Calculated properties

According to Meep, on r2SCAN, L21 Cu₂HfAl has a wire-grid extinction ratio at 365 nm of 33.3 dB and a wire-grid transmittance at 365 nm of 64 %.
According to r2SCAN+rVV10, olivine-type Ca₂GeO₄ (010)/cubic LaAlO₃ (110) has a work of separation of 1.73 J/m², a shortest distance across of 1.97 Å and an interface dipole of -1.53 eV.
According to r2SCANh, GdAl2 in Fd-3m has a bulk modulus of 83 GPa. In experiments on it, the bulk modulus is 78 GPa.
At the r²SCAN level, InGaO3 in R-3 (at 300 K) shows a median free path (heat carriers) of 93 nm, a median speed (heat carriers) of 3.5 km/s and a median lifetime (heat carriers) of 22 ps.
At the PET-MAD-S 1.6+D3(BJ) (machine-learned potential) level, Ga4Te2SeS in Pm shows a formation energy of -0.57 eV/atom.
According to r2SCAN+rVV10, Rb₂MnS₂ in Ibam, orthorhombic has a field gradient Vzz (Rb) of -2.98 ×10²¹ V/m², a field gradient's asymmetry (Rb) of 0.18, a quadrupole coupling size (Rb) of 9.61 MHz, a highest NQR line (Rb) of 4.83 MHz, a field gradient Vzz (Mn) of -1.97 ×10²¹ V/m² and a field gradient's asymmetry (Mn) of 0.04.
According to HSE06, RbInVBr₆ in P3̄1c, trigonal has a computed band gap of 2.62 eV.
At the r²SCAN level, Nb₅WMo₆ in Immm, orthorhombic shows a permittivity at 633 nm (ε1) of -3.2 and a permittivity at 633 nm (ε2) of 20.
According to PBEsol, Mo₃Cu in P2/m, monoclinic (lattice parameters set to Mo₃Ag values) has a density of states within about 0.2 eV of the Fermi level of 0.831 states/eV per atom and a mean Fermi velocity of 3.593 10⁵ m/s.
According to r²SCAN, Sc₄HfCu₅ in P4/mmm, tetragonal has a formation energy of -0.24 eV/atom.
According to r2SCAN with HSE06 band edges, a H interstitial defect (Hᵢ) in CaZrGeO₅ in P1̄, triclinic (under the most favorable growth conditions for the defect) has a formation energy with Fermi level at valence band top (charge +1) of -2.72 eV and a formation energy with Fermi level at valence band top (charge -1) of 5.92 eV.
At the r2SCAN shifted to the HSE06 gap + SOC level, Na₃AcBi₂S₆ in C2/m, monoclinic shows a refractive index at long wavelengths of 2.71, an electronic permittivity of 7.32, a refractive index at 589 nm of 3.09, a birefringence at long wavelengths of 0.175, a birefringence at 589 nm of 0.280 and an onset of direct absorption at 1 per μm of 2.44 eV.
At the r²SCAN level, CaTi₂SnO₆ in Pmc2₁, orthorhombic shows a shear modulus of 44 GPa and a Young's modulus of 119 GPa.
At the SOGGA level, a neutral C vacancy (site 3 of 8) in TaSiC2 in R3m (48-atom cell, from the pure elements) (remark: doubtful: it includes the strain energy of another functional's geometry) shows a formation energy of 2.09 eV.
At the r²SCAN level, selenospinel CuRh₂Se₄ shows a colour CIELAB (L*) of 72, a colour CIELAB (a*) of 1, a colour CIELAB (b*) of -9 and a colour CIELAB (C*) of 9.
According to r2SCAN+rVV10, Pb₂AlNbO₆ in Fm3̄m, cubic has a hole mass (harmonic mean over directions) of 0.446 m_e.
According to AM05, chalcopyrite CdGeP₂ has a lattice constant a of 5.718 Å and a lattice constant c of 10.855 Å. In the lab, it shows a = 5.741, c = 10.775 Å.
At the Stillinger-Weber (force field) level, ZnCd4SSe4 in Imm2 shows a lowest optical phonon at the zone centre (negative if imaginary) of 56.47 cm⁻¹.
According to r2SCAN+rVV10, MnAsTe₄ in P2/m, monoclinic has a site moments (Mn) of 3.46 μB.
At the r²SCAN level, BaSrCuGeSi₂ in Fmmm, orthorhombic shows a resistivity at 300 K of 66.0 μΩ cm.
At the r2SCAN+rVV10 level, marcasite-type CuSe₂ (010)/rhombohedral Bi (011̄2) shows a work of separation of 0.488 J/m², a shortest distance across of 3.06 Å and a contact potential of 1.07 eV.
At the r2SCAN+rVV10 with HSE06 band edges level, cubic CaS (100) on a cubic CaTe (100) substrate shows a valence offset (film less substrate) of -0.99 eV and a conduction offset (film less substrate) of 0.38 eV.
According to r2SCAN+rVV10, Cs₃Ag₃Sb₂ in R3̄m, rhombohedral has a field gradient Vzz (Ag) of -18.9 ×10²¹ V/m², a field gradient's asymmetry (Ag) of 0.16, a field gradient Vzz (Sb) of 5.02 ×10²¹ V/m², a field gradient's asymmetry (Sb) of 0.00, a quadrupole coupling size (Sb) of 65.9 MHz and a highest NQR line (Sb) of 19.8 MHz.
According to Boltzmann equation in r2SCAN, SrZr4(AsO4)6 in R-3 has a share of the lattice thermal conductivity that is tunnelling between modes at 300 K by the Boltzmann equation in r2SCAN of 65.08 %, a ratio of the best direction's lattice thermal conductivity to the worst's at 300 K by the Boltzmann equation in r2SCAN of 1.06, a lattice thermal conductivity in its worst direction at 300 K by the Boltzmann equation in r2SCAN of 0.89 W/(m K), a mean width of the phonons, as a share of their frequency, in r2SCAN at 300 K of 7.9 % and a mean lattice thermal conductivity at 300 K by the Boltzmann equation in r2SCAN of 0.93 W/(m K).